{"formula": "MgHgSe2", "sg": "P3m1", "case": "-1.5% uniaxial strain along [1-100]", "xc": "PW91", "strain energy per atom [meV atom⁻¹]": 0.829, "σ (uniaxial, tension positive) [GPa]": -0.590}
{"formula": "CsMoO₂F₃", "sg": "Imma, #74", "xc": "HSE06 hybrid DFT", "optical dielectric constant": 2.32, "frequency of the lowest Γ-point optical mode [cm-1]": -24, "highest optical phonon frequency for q → 0 including the nonanalytic term [cm-1]": 1055}
{"formula": "defect chalcopyrite CdGa₂S₄", "sg": "I4̄, #82", "case": "at 6 GPa", "xc": "DFT (PBEsol)", "θD^el [K]": 294.5, "experiment": "CdGa2S4 (phase not stated) at ambient pressure: Debye temperature 394 K (100 K, calorimetric, effective value from heat capacity at the stated temperature)"}
{"formula": "AuTlPb", "sg": "Fmmm", "xc": "r2SCAN meta-GGA", "total magnetic moment per atom [μB per atom]": 0.00}
{"formula": "Zn₃WN₄", "sg": "P4̄3m, #215", "case": "temperature: 300", "xc": "Boltzmann equation in PET-MAD, on a structure that the potential relaxed and DFT didn't", "average lattice thermal conductivity at room temperature from the Boltzmann transport equation with a machine-learned potential [W m⁻¹ K⁻¹]": 52.22, "BTE-calculated κ_latt in the direction of easiest heat flow at room temperature (ML interatomic potential) [W m⁻¹ K⁻¹]": 52.22, "lowest principal lattice thermal conductivity (LTC) at room temperature from a phonon BTE calculation with a machine learning potential (MLP) [W m⁻¹ K⁻¹]": 52.22, "anisotropy factor κ_lat(max)/κ_lat(min) at room temperature from the BTE with MLIP force constants": 1.00, "direction-averaged LTC in the isotopically pure limit at room temperature (MLP-based phonon BTE) [W m⁻¹ K⁻¹]": 61.61, "avg. phonon linewidth/frequency (300 K, BTE, ML potential) [%]": 0.4}
{"formula": "Cs₂TlSbBr₆", "sg": "Fm3̄m, #225", "xc": "HSE06 hybrid DFT", "calculated bandgap energy [eV]": 1.74}
{"formula": "Mg2Pd", "sg": "P6222", "xc": "EAM (force field)", "remark": "doubtful: it relaxed to a cell whose proportions differ from the given one's by over 8%", "lowest optical-branch frequency at the BZ center (negative for an imaginary mode) [cm-1]": 17.06}
{"formula": "AuGa₂", "sg": "Fm3̄m, #225", "case": "at 10 GPa", "xc": "DFT (PBEsol)", "remark": "doubtful", "ρ(300 K) [μΩ-cm]": 8.1, "experiment": "AuGa2 (Fm-3m) at ambient pressure: resistivity 13 μΩ cm (295 K, quoted from Jan et al.)"}
{"formula": "SrMn3O4", "sg": "Pmn21", "xc": "r2SCAN+U", "max. atomic moment [μB]": 4.00, "net magnetization [T]": 0.49, "energy advantage of parallel spin alignment over the best alternative arrangement [meV per magnetic atom]": -95}
{"formula": "TaMo2", "sg": "P-3m1", "xc": "PET-OMat-S (machine-learned potential)", "remark": "without LO-TO splitting", "highest phonon wavenumber at q = 0 (without LO–TO splitting) [cm-1]": 217}
{"formula": "YMn₂O₄", "sg": "P2₁/m, #11", "xc": "r2SCAN meta-GGA", "max. atomic moment [μB]": 3.59, "net magnetization [T]": 0.00, "magnitude of the spin polarization at the Fermi level [%]": 0.0, "energy advantage of parallel spin alignment over the best alternative arrangement [meV per magnetic atom]": -68}
{"formula": "Li₃Ag₉Au₄Te₈", "sg": "R3, #146", "xc": "r2SCAN+rVV10", "bulk elastic modulus [GPa]": 45}
{"formula": "B11 ZrAg", "xc": "r2SCAN meta-GGA", "average DOS within approximately ±0.2 eV of the Fermi level [states/eV per atom]": 0.540, "Fermi-surface average of vF [10⁵ m/s]": 5.072}
{"formula": "Na₃Ti₄O₉", "sg": "C2/m, #12", "xc": "r2SCAN meta-GGA", "total magnetic moment per atom [μB per atom]": 0.00}
{"formula": "YCo4B", "sg": "P6/mmm", "xc": "r2SCAN meta-GGA", "D_calc [g cm⁻³]": 7.54, "atomisation energy per atom [eV/atom]": 5.07}
{"formula": "BaRhAsF", "sg": "P4/nmm, #129", "xc": "r2SCAN meta-GGA", "D_calc [g cm⁻³]": 6.72, "E_compound − E_competing phases [meV atom⁻¹]": -9, "atomisation energy per atom [eV/atom]": 4.97, "density of states at the Fermi level [per eV per atom]": 0.32}
{"formula": "RuCuAl", "sg": "I4mm, #107", "xc": "DFT (PBEsol)", "C13 [GPa]": 171.2, "C33 [GPa]": 230.1, "C44 [GPa]": 115.5, "direction-averaged ωp [eV]": 4.780, "unscreened plasma energy in the basal plane [eV]": 5.054, "c-axis Drude plasma frequency [eV]": 4.180}
{"formula": "LiRh", "sg": "Pm-3m", "xc": "DFT (PBE)", "E_f [eV/atom]": 0.05}
{"formula": "rock-salt LaP", "sg": "Fm-3m", "case": "at 2 GPa", "xc": "DFT (PBEsol)", "remark": "without LO-TO splitting", "highest phonon wavenumber at q = 0 (without LO–TO splitting) [cm-1]": 179}
{"formula": "La₃Al₂Ge₂", "sg": "Immm, #71", "xc": "DFT (PBE)", "E_f [eV/atom]": -0.71}
{"formula": "Ca₂AuSi", "sg": "C2/m, #12", "xc": "r2SCAN meta-GGA", "total magnetic moment per atom [μB per atom]": 0.00}
{"formula": "MgAlCrO₄ spinel", "sg": "Imma, #74", "case": "double counting: following, kelvin: 600", "xc": "PBEsol+DMFT at 600 K, paramagnetic", "maximum single-axis long-lived local moment of the paramagnetic phase from DMFT [μB]": 2.9, "largest instantaneous local magnetic moment along one axis from DMFT [μB]": 3.07}
{"formula": "TiMn₂Rh₄Sb₃", "sg": "Imm2, #44", "xc": "r2SCAN+rVV10", "max. atomic moment [μB]": 4.09, "net magnetization [T]": 0.61, "magnitude of the spin polarization at the Fermi level [%]": 80, "energy advantage of parallel spin alignment over the best alternative arrangement [meV per magnetic atom]": 65.4}
{"formula": "K₂TiNiH₆", "sg": "P4/mmm, #123", "xc": "r2SCAN+rVV10", "integrated solar absorptance A_sol of an optically flat surface [%]": 62, "−ε′/ε″ (1064 nm)": 0.91, "reflectance at 1064 nm [%]": 66, "visible light transmission (VLT) at 10 nm film thickness [%]": 69, "ΔR between polarizations at 1064 nm [points]": 57}
{"formula": "W(BO₃)₂", "sg": "P3̄, #147", "xc": "r2SCAN+rVV10", "total magnetic moment per atom [μB per atom]": 0.00}
{"formula": "SiC", "sg": "Pnnm, #58", "xc": "DFT (PBEsol)", "lowest optical-branch frequency at the BZ center (negative for an imaginary mode) [cm-1]": 191.7}
{"formula": "α-Sn", "sg": "Fd3̄m, #227", "case": "-3% biaxial strain in the (001) plane", "xc": "PET-OMAD-S (machine-learned potential)", "strain energy per atom [meV atom⁻¹]": 10.84, "half-trace of the in-plane stress tensor (compression negative) [GPa]": -1.591}
{"formula": "Cs3H(SH)2", "sg": "P4/n", "xc": "r2SCAN+rVV10", "cell volume per atom [Å3/atom]": 25.8}
{"formula": "Rh₃Pb₂Bi", "sg": "P6̄2m, #189", "xc": "r2SCAN meta-GGA", "D_calc [g cm⁻³]": 12.20, "E_compound − E_competing phases [meV atom⁻¹]": 58, "atomisation energy per atom [eV/atom]": 4.15, "density of states at the Fermi level [per eV per atom]": 0.58}
{"formula": "cubic CsPbCl₃", "xc": "HSE06 hybrid DFT", "calculated bandgap energy [eV]": 2.65}
{"formula": "RbAlTe₂", "sg": "C2/c, #15", "xc": "DFT (PBE)", "calculated min. direct gap [eV]": 2.33}
{"formula": "TiCu₄In", "sg": "F4̄3m, #216", "xc": "DFT (PBE)", "E_f [eV/atom]": -0.05}